Calculated properties

Task: estimate the PBEsol+DMFT result for rhombohedral Ru (space group R-3m, No. 166).
Answer: electronic specific heat coefficient Cel/T 2.405 mJ/(mol K²)
In experiments on Ru (P63/mmc), the Sommerfeld coefficient is 2.95 mJ/(mol K²) (from 1.5 to 4 K, from the heat capacity).